According to PET-OMAD-S (machine-learned potential), LaRh2Si2 (I4/mmm, #139) has a cell volume per atom of 17.1 Å³ per atom. According to DFT (PBEsol), cubic aluminum arsenide has a bulk modulus of 72 GPa. In experiments on it, the bulk modulus is 77 GPa (zincblende). According to DFT (r2SCAN), cubic barium stannate has a formation energy of -2.46 eV/atom. According to DFT (PBEsol), TaNbW2 (P4/mmm, #123) has a minimum optical phonon frequency ω_min at the Γ point (imaginary modes negative) of 142.7 cm^-1, a 300 K lattice-scattering resistivity in the basal plane of 4.662 μΩ cm, a phonon-limited resistivity along the c axis at room temperature of 4.681 μΩ cm, an electron-phonon coupling constant λ of 0.281 and an electron mean free path λ (300 K) of 15.59 nm. According to r2SCAN+rVV10, aluminum oxybromide (Pmmn, #59) has a theoretical density of 4.15 g/cm^3, an E_hull (compound itself excluded from the hull) of 50 meV atom⁻¹ and a cohesive energy (E_coh) of 5.07 eV/atom. According to DFT (r2SCAN), Sr3LaP3 (Cc, #9) has a cell volume per atom of 28.0 Å³ per atom. According to DFT (PBE), TbTmF6 (Fm-3m, #225) (remark: 4f moments left out) has a net magnetic moment μ of 0.00 μB/atom. At the non-SCC DFTB (tight binding) level, stishovite (silica) (uniaxially strained by +1% along [100]) shows a strain-induced change in total energy of 0.759 meV atom⁻¹ and a σ (uniaxial, tension positive) of 3.314 GPa. At the r2SCAN+U level, Rb2CoO3 (Cmcm, #63) shows a theoretical density of 4.64 g/cm^3 and an E_hull (compound itself excluded from the hull) of 45 meV atom⁻¹. At the DFT (PBE) level, KMnO2 (I-42d) shows a formation energy of -1.59 eV/atom. According to DFT (r2SCAN), ThSn2 (Cmcm, #63) has a cell volume per atom of 28.6 Å³ per atom. Experiment gives ThSn2 (Cmcm) a volume of 27.79 Å³/atom (diffraction). According to DFT (r2SCAN), LiAlO2 (I41/amd) has a formation energy of -3.00 eV/atom. In experiments on LiAlO2 (P41212), the formation enthalpy is -1190 kJ/mol (298 K, Kubaschewski's thermochemical tables). According to r2SCAN+rVV10, Ba3CN3 (P63/m, #176) has a formation energy of -0.70 eV/atom. At the DFT (r2SCAN) level, BBO (R3c, #161) shows an ε_inf of 2.69, a lowest zone-center optical phonon frequency of 54 cm^-1 and a highest Γ-point phonon frequency including LO–TO splitting of 1548 cm^-1. At the DFT (r2SCAN) level, MnMoF6 (R-3, #148) shows a theoretical density of 3.91 g/cm^3, an E_hull (compound itself excluded from the hull) of -47 meV atom⁻¹ and a cohesive energy (E_coh) of 4.55 eV/atom. According to DFT (LDA), rock-salt InSb (Fm-3m) has a N(E) within ~0.2 eV of EF of 0.632 states/eV per atom and an average band velocity magnitude at EF of 10.11 10⁵ m/s.